NaCdSb (Pnma, no. 62) / r2SCAN+rVV10 / density-of-states mass of the electrons 0.30 mₑ / electron mass in the lightest direction 0.10 mₑ / electron mass in the heaviest direction 2.94 mₑ / electrons' distance to the next band at their edge 0.15 eV / density-of-states mass of the holes 0.81 mₑ / hole mass in the lightest direction 0.29 mₑ
CaMg₂Bi₂ (P3̄m1, no. 164) / r2SCAN+rVV10 / density-of-states mass of the electrons 1.09 mₑ / electron mass in the lightest direction 0.23 mₑ / electron mass in the heaviest direction 1.32 mₑ / electrons' distance to the next band at their edge 1.57 eV / density-of-states mass of the holes 0.41 mₑ / hole mass in the lightest direction 0.13 mₑ [lab value: hole mass = 0.46 m_e (single crystal, density-of-states mass from room-temperature Seebeck and Hall data)]
cubic perovskite RbMnCl₃ / r2SCAN+U+rVV10 / density-of-states mass of the electrons 1.91 mₑ / electrons' least distance to the next band, among the states near their edge 0.16 eV / electron mass in the lightest direction 0.92 mₑ / electron mass in the heaviest direction 0.92 mₑ / electrons' distance to the next band at their edge 0.29 eV / density-of-states mass of the holes 12.73 mₑ
FeGeO3 (P-1) / r2SCAN meta-GGA / density-of-states mass of the electrons 6.34 mₑ / electron mass in the lightest direction 4.06 mₑ / electron mass in the heaviest direction 15.4 mₑ / electrons' distance to the next band at their edge 0.39 eV / density-of-states mass of the holes 1.93 mₑ / hole mass in the lightest direction 1.69 mₑ